First-principles data

Sc$_{4}$GaSiC$_{2}$ (P$\bar{6}$m2, #187) / r2SCAN / principal component of the electric field gradient at the carbon site 0.51 ×10²¹ V/m² / EFG asymmetry parameter η at the C site 0.00
hexagonal GeO$_{2}$, Al–Y complex (Al$_{\mathrm{Ge}}$–Y$_{\mathrm{Ge}}$) / HSE06 (remark: Al_Ge–Y_Ge can rearrange into a lower defect) / (−1/0) defect level above the top of the valence band 2.81 eV / (−1/0) defect level below the bottom of the conduction band 2.66 eV / (−2/−1) defect level above the top of the valence band 3.04 eV / (−2/−1) defect level below the bottom of the conduction band 2.42 eV
AlGaN$_{2}$(0001)/Ti$_{2}$AlN interface / r2SCAN / interfacial energy σ -1.97 J/m^2
AlCl3 (aluminium trichloride) (R-3) / r2SCAN+SOC / magnitude of the valence-band spin splitting 0.00 meV / valence-band spin-splitting strength α$_{v}$ 0.00 eV Å / conduction-band spin splitting 0.00 meV / conduction band spin splitting parameter α$_{c}$ 0.00 eV Å
CoInTaS$_{3}$ (P2$_{1}$/m, #11) / r2SCAN / theoretical band gap with SOC 0.00 eV
LaCoIrO6 (P312), at 600 K / r2SCAN+U / κ$_{lat}$ 2.7 W/m·K / lattice contribution to thermal conductivity in the isotopically pure limit 2.7 W/m·K / lattice thermal conductivity κ$_{L}$ for 100 nm grains 2.4 W/m·K / thermal diffusivity due to phonons 0.92 mm²/s / volumetric heat capacity at constant volume 2.99 MJ/(m³ K) / mode-heat-capacity-weighted average anharmonic linewidth as a percentage of frequency 2.7
HfGeTe3 (Pnma) / r2SCAN+rVV10 / average Bader volume per Hf atom 14.8 Å^3 / average Bader volume per Ge atom 25.4 Å^3 / average Bader volume per Te atom 39.3 Å^3
CrTiWO$_{6}$ (P4$_{2}$nm, #102) / HSE06 / electronic dielectric constant 6.43 / index of refraction (n) 2.54 / birefringence magnitude 0.226 / sub-bandgap reflectance 0.189 / electronic contribution to the polarizability 14.7 Å³ per formula unit
9R-ZnS (R3m) / HSE06 / volume per atom 20.0 Å³/atom [experiment: ZnS (16-layer polytype, P63mc): volume 19.78 Å³/atom (diffraction)]
La$_{2}$Pd$_{2}$Ag$_{3}$ (C2/m, #12) / r2SCAN / plasma frequency ω$_{p}$ 3.60 eV / square root of the mean-square Fermi velocity 5.19 ×10⁵ m/s / figure of merit ρ$_{0λ}$ 20.6 ×10⁻¹⁶ Ω m² / minimum plasma frequency 2.75 eV / maximum plasma frequency 4.19 eV / resistivity scaling figure of merit ρλ for the best axis 15.9 ×10⁻¹⁶ Ω m²
BiSiSe$_{3}$ (R$\bar{3}$, #148), Br-for-Se substitution, in the growth that favours it most / r2SCAN+rVV10 with HSE06 band edges / formation energy at the VBM for charge state +1 -0.01 eV / formation energy at the VBM for charge state -1 1.66 eV
ZrInAl2 (P4/mmm) / PBEsol (remark: doubtful) / ⟨v$_{F}$⟩ 6.156 10⁵ m/s
zinc-blende BePo / PET-MAD-S 1.6 (machine-learned potential) / speed of sound (longitudinal, polycrystalline) 3.539 km s⁻¹ / shear sound speed (polycrystalline) 2.112 km s⁻¹ / Debye temperature derived from elastic moduli 237.9 K
BaSc2Si3O10 (P21/m), at 600 K / r2SCAN / median mean free path of heat carriers 15 nm / median speed of heat-carrying phonons 2.9 km s⁻¹ / median relaxation time of heat-carrying phonons 4.7 ps
Co$_{2}$PdPtGe$_{2}$ (P4mm, #99) / r2SCAN / formation energy -0.20 eV atom⁻¹
ordered Cs$_{1.5}$Li$_{1.5}$Sb (R$\bar{3}$m, #166) / LDA / effective mass of electrons 0.19 m₀